Computed values

DFT (r2SCAN) predicts that AgCu2PS4 (I-4) has a compression modulus of 77 GPa.

DFT (r2SCAN) gives TaAu3 (P4/mmm) a hyperbolic bandwidth of 0.00 eV and an average interband ε₂ between 800 and 2500 nm of 36.

hybrid DFT (HSE06) predicts that Na₃Sr₃AlP₄ (#186) has a calculated direct gap Eg^dir of 1.79 eV and a bandgap calculated with spin–orbit coupling (SOC) of 1.79 eV.

hybrid DFT (HSE06) gives BaEuZn₄Si₃Ge (#8) (2 + 2 superlattice) a total magnetic moment per atom of 0.70 μB per atom.

DFT-PBEsol predicts that Ba₃LaO₄ (#12) has a lowest optical phonon frequency at Γ (imaginary shown as negative) of 76.59 cm⁻¹.

r2SCAN shifted to the HSE06 gap predicts that CaTi(BO₃)₂ (#148) has a refractive index for 589 nm light polarised normal to the c axis of 1.97 and a refractive index at 589 nm for light polarized along c of 1.86.

r2SCAN+U predicts that LaScNpO₆ (#163) has an unsigned quadrupole coupling constant (QCC) of Sc of 9.98 MHz, a highest nuclear quadrupole resonance frequency of scandium of 2.14 MHz, a principal EFG component Vzz at the O site of 2.31 ×10²¹ V/m², an O-site field-gradient asymmetry parameter of 0.54, an unsigned quadrupole coupling constant (QCC) of O of 1.43 MHz and a highest nuclear quadrupole resonance frequency of oxygen of 0.408 MHz.

r2SCAN+rVV10 gives Bi2MgSe4 (R-3m) an energy above the convex hull of 12 meV atom⁻¹, an E_coh per atom of 3.25 eV per atom, a ρ of 6.74 g/cm^3 and a spin-orbit-corrected formation energy per atom of -0.646 eV per atom.

DFT (r2SCAN) gives Hf₃Tc₂In (#123) a compression modulus of 150 GPa.

As measured, SrVO3 (Pm-3m) has a volume of 11.33 Å³/atom (diffraction). DFT (r2SCAN) predicts that SrVO₃ (#194) has a volume per atom of 11.9 A^3/atom.

r2SCAN+U shifted to the HSE06 gap predicts that GeVO₄ (#65) has an a-axis refractive index at 589 nm of 2.27, a refractive index for 589 nm light polarised parallel to the b-axis of 2.41 and a refractive index at 589 nm for light polarized along c of 2.47.

r2SCAN+D3(BJ) gives Sn₂PSe₂ (#166) (-1.6% uniaxial strain along [11-20]) a volume per atom of 24.1 A^3/atom.

r2SCAN+rVV10 gives I4/mcm Nb5Si3(100) on Fm-3m CaTe(100) (remark: this method failed a lab check: work of separation) a W_sep of 1.45 J/m^2.

Measurements on unstrained PtSe2 (P-3m1) find a volume of 20.18 Å³/atom (diffraction). HSE06+D3(BJ) predicts that 1T-PtSe₂ (+1% uniaxial strain along [11-20]) (remark: doubtful: it relaxed to a cell whose proportions differ from the given one's by over 8%) has a volume per atom of 19.1 A^3/atom.

DFT (r2SCAN) gives La₃PtAg₂ (#65) a resistivity–mean free path product along the worst axis of 21.5 ×10⁻¹⁶ Ω m².

DFT (r2SCAN) predicts that SrPt₄Tl (#216) has a volume per atom of 19.2 A^3/atom.